Task: estimate the r2SCAN+U result for Sr4CoIr3O12 in P-1.
Answer: C11 248 GPa, C12 133 GPa, C13 128 GPa, C22 227 GPa, C23 109 GPa and C33 300 GPa

Q: What does r2SCAN with HSE06 band edges give for In on Zn's site in ZnSeO3 in Pnma (in the growth that favours it most) (remark: further charges may be stable)?
A: The charge-state +1 formation energy (EF at the VB maximum) is -1.51 eV.

When Tl3AsSe3 (R3m) is measured, the C11 is 33.9 GPa (acoustic velocity).
Q: What does BEEF-vdW give for Tl3AsSe3 in R3m?
A: The aggregate shear modulus is 3.88 GPa, the Young's modulus (isotropic average) is 10.4 GPa, the orientation-averaged Poisson's ratio is 0.345, the elastic constant C11 is 15.6 GPa, the elastic constant C12 is 8.0 GPa and the elastic constant C13 is 9.3 GPa.

Task: estimate the HISS result for a two-dimensional structure of NiO2 (two layers, parallel, O over a deeper O).
Answer: calculated minimum direct band gap 3.667 eV

Q: What does r2SCAN meta-GGA give for Zr3PbO8 in P-43m?
A: The electron effective mass is 1.06 m_0.

Task: estimate the vdW-DF result for BaRhO6Cl in P312.
Answer: volume 15.5 Å³ per atom

Task: estimate the DFT-LDA result for TiPtCuAu in I-4m2 (remark: doubtful: it includes the strain energy of another functional's geometry).
Answer: E_form -0.45 eV/atom

Q: What does r2SCAN meta-GGA give for InNbO4 (010) in C2/m (outermost layer InNbO4, subsurface InNbO4, from the bulk band edges)?
A: The conduction band minimum below the vacuum level is 3.05 eV.

Q: What does r2SCAN+rVV10 give for LiYbBi in P63mc?
A: The plasma frequency ωp is 0.87 eV, the rms band velocity at the Fermi level is 2.05 ×10⁵ m/s, the product of resistivity and mean free path is 154 ×10⁻¹⁶ Ω m², the lowest plasma frequency ωp is 0.73 eV, the ħω_p (max) is 0.93 eV and the ρλ product along the best axis is 140 ×10⁻¹⁶ Ω m².

Q: What does r2SCAN with HSE06 band edges give for Ga_Ge in beta-Ge3N4 (in equilibrium with the phases into which the crystal would decompose) (remark: further charges may be stable)?
A: The charge-state +1 formation energy (EF at the VB maximum) is 2.00 eV, the charge-state 0 formation energy (EF at the VB maximum) is 1.80 eV and the charge-state -1 formation energy (EF at the VB maximum) is 2.81 eV.

Q: What does r2SCAN meta-GGA give for CoNiZnAl in F-43m?
A: The average Bader volume per Co atom is 14.6 Å^3, the average Bader volume per Ni atom is 14.8 Å^3, the average Bader volume per Zn atom is 11.2 Å^3 and the average Bader volume per Al atom is 6.0 Å^3.

Q: What does SevenNet-l3i5 (machine-learned potential) give for Sn2GeSi9 in P3m1?
A: The GH is 31.95 GPa, the VRH Young's modulus is 83.08 GPa, the elastic constant C11 is 116.5 GPa, the elastic constant C12 is 49.35 GPa, the elastic constant C13 is 42.37 GPa and the elastic constant C33 is 121.9 GPa.

Task: estimate the r2SCAN+rVV10 result for Pt14Te25 in P3.
Answer: ρ 10.38 g cm⁻³, energy relative to competing phases 26 meV per atom, energy of cohesion 4.20 eV/atom and electronic DOS g(EF) 0.30 per eV per atom

Task: estimate the r2SCAN meta-GGA result for the (001) surface of Mg5CrRh6 in Immm (ending in Mg2Rh2 over MgCrRh2).
Answer: work function φ 4.09 eV

Q: What does r2SCAN+rVV10 give for CsK2PuI6 in R3?
A: The net spin moment is 0.50 μB/atom.

Task: estimate the r2SCAN meta-GGA result for Au3Zn2 in Fdd2.
Answer: N_5d(EF) of Au in states/(eV·Au atom) 0.054 and N_3d(EF) of Zn in states/(eV·Zn atom) 0.004

Task: estimate the r2SCAN and r2SCAN+rVV10 result for LiC5H3O4N2·H2O in P1 (remark: signs depend on the cell's orientation).
Answer: Pockels tensor component r63 -0.41 pm/V, Pockels tensor component r61 0.38 pm/V, Pockels tensor component r42 -0.33 pm/V, Pockels tensor component r41 -0.31 pm/V, Pockels tensor component r51 -0.30 pm/V and Pockels tensor component r52 -0.24 pm/V

Task: estimate the r2SCAN meta-GGA result for EuNiAl4Si2 in P4/mmm.
Answer: calculated bandgap energy 0.00 eV

Q: What does r2SCAN+U give for BiNiSc2O6 in R3?
A: The electron effective mass is 2.50 m_0.

Q: What does PET-OMat-S (machine-learned potential) give for cubic spinel CdIn2O4 (+1% uniaxial strain along [001]) (remark: without LO-TO splitting)?
A: The maximum zone-center phonon frequency (no LO-TO splitting) is 560 cm^-1.

Q: What does MACE-MPA-0 (machine-learned potential) give for FeCo2Si2 in Pmma?
A: The maximum zone-centre vibrational frequency of the computational cell is 395.3 cm^-1.

Q: What does r2SCAN+rVV10 give for CuMnInTe3 in Cm?
A: The C44 is 21.3 GPa, the C55 is 18.5 GPa, the C66 is 12.5 GPa, the C15 is -1.9 GPa, the C25 is -5.0 GPa and the C35 is 7.4 GPa.

Task: estimate the r2SCAN meta-GGA result for PtAu15 in P-6m2.
Answer: total DOS at the Fermi energy calculated with SOC 0.38 per eV per atom

Task: estimate the r2SCAN with HSE06 band edges result for hafnium monosilicide/InGaAs2(001) (remark: this method failed a lab check: a barrier's change between two contacts on one III–V crystal; this method failed a lab check: a barrier's change between two nitrides or other such compounds on Si or Ge).
Answer: Schottky barrier Φp 0.53 eV

Q: What does r2SCAN meta-GGA give for Sr2ZnIn in Fm-3m?
A: The K0 is 30 GPa.

Q: What does r2SCAN with HSE06 band edges give for F_O in zircon-type ZrSiO4?
A: The unpaired-spin count for q = +1 is 0.00, the unpaired-spin count for q = 0 is 1 and the unpaired-spin count for q = -1 is 0.00.

Task: estimate the r2SCAN meta-GGA result for SrCaCuGa in Amm2.
Answer: avg. Bader charge (Sr) 1.26 e, avg. Bader charge (Ca) 1.30 e, avg. Bader charge (Cu) -1.23 e and avg. Bader charge (Ga) -1.34 e

Task: estimate the r2SCAN+rVV10 result for RbCaHgBr5 in C2/c.
Answer: modulus of the calcium nuclear quadrupole coupling e²Qq/h 2.20 MHz and position of the highest-frequency peak in the calcium NQR spectrum 0.471 MHz

Q: What does r2SCAN meta-GGA give for Y4AgAl in P4/mmm?
A: The (ρλ)_max (worst transport axis) is 78.7 ×10⁻¹⁶ Ω m².

Task: estimate the r2SCAN+rVV10 result for Sn2Ge2SSe3 in Pm (4 + 4 superlattice).
Answer: mean bond length at the Ge site for 3-fold coordination 2.553 Å and mean bond length at the Sn site for 3-fold coordination 2.717 Å

Task: estimate the r2SCAN+rVV10 result for Ba2CdBr6 in P21/c.
Answer: electron effective mass 0.57 m_0

Q: What does Meep, on r2SCAN give for Fe7Co in P4/mmm?
A: The WGP ER (λ = 365 nm) is 35.9 dB and the wire-grid transmission for the passed polarisation at 365 nm is 65 %.